Mo, pressure: 5 GPa; DFT (PBE); V/N: 15.5 A^3/atom; vs measured: Mo (Im-3m) at ambient pressure: volume 15.58 Å³/atom (diffraction)